{"compound": "Re₃Ge", "space_group": "No. 223", "method": "PBEsol", "remark": "without LO-TO splitting", "top zone-centre optical mode [cm^-1]": 212}
{"compound": "Sr₄SnSe₅", "space_group": "No. 166", "method": "r²SCAN", "remark": "without LO-TO splitting", "top zone-centre optical mode [cm^-1]": 196}
{"compound": "HfGe2", "space_group": "P6222", "method": "HSE06", "remark": "without LO-TO splitting", "top zone-centre optical mode [cm^-1]": 224}
{"compound": "HfNi₅", "space_group": "No. 65", "system": "biaxial ε∥ = +3%, (100) plane", "method": "PBEsol", "remark": "without LO-TO splitting", "top zone-centre optical mode [cm^-1]": 255}
{"compound": "SiC", "space_group": "No. 24", "experimental value": "SiC (3-layer polytype, F-43m): highest zone-centre phonon = 795 cm⁻¹ (Raman)", "method": "r²SCAN", "remark": "without LO-TO splitting", "top zone-centre optical mode [cm^-1]": 838}
{"compound": "KInC2O6", "space_group": "R-3", "method": "r²SCAN", "remark": "without LO-TO splitting", "top zone-centre optical mode [cm^-1]": 1415}
{"compound": "Y₃AgO₆", "space_group": "No. 10", "method": "MACE-MPA-0 (machine-learned potential)", "remark": "without LO-TO splitting", "top zone-centre optical mode [cm^-1]": 614}
{"compound": "Mg₄AuCu₂Al", "space_group": "No. 12", "method": "PET-OMat-S (machine-learned potential)", "remark": "doubtful; without LO-TO splitting", "top zone-centre optical mode [cm^-1]": 294}
{"compound": "ordered Hf₀.₅Ti₀.₅Si₂", "space_group": "No. 22", "method": "PET-OMAD-S (machine-learned potential)", "remark": "without LO-TO splitting", "top zone-centre optical mode [cm^-1]": 388}
{"compound": "W₂RuNi", "space_group": "No. 123", "method": "LDA", "remark": "without LO-TO splitting", "top zone-centre optical mode [cm^-1]": 242}
{"compound": "rocksaline MgMoN₂", "system": "ε_[112̄0] = +1.6%, uniaxial", "method": "PBEsol", "remark": "without LO-TO splitting", "top zone-centre optical mode [cm^-1]": 775}
{"compound": "BaCaPBr", "space_group": "R-3m", "method": "r²SCAN", "remark": "without LO-TO splitting", "top zone-centre optical mode [cm^-1]": 265}
{"compound": "Cu5Ag4", "space_group": "I4/m", "method": "EAM (force field)", "remark": "without LO-TO splitting", "top zone-centre optical mode [cm^-1]": 206}
{"compound": "CaNi₃ZnAl", "space_group": "No. 10", "system": "ε_[100] = -1.5%, uniaxial", "method": "PBEsol", "remark": "without LO-TO splitting", "top zone-centre optical mode [cm^-1]": 382}
{"compound": "Pt₅NiGeSi₂", "space_group": "No. 119", "method": "PET-OMat-S (machine-learned potential)", "remark": "without LO-TO splitting", "top zone-centre optical mode [cm^-1]": 380}
{"compound": "AgIn₂", "space_group": "No. 166", "method": "r²SCAN", "remark": "without LO-TO splitting", "top zone-centre optical mode [cm^-1]": 115}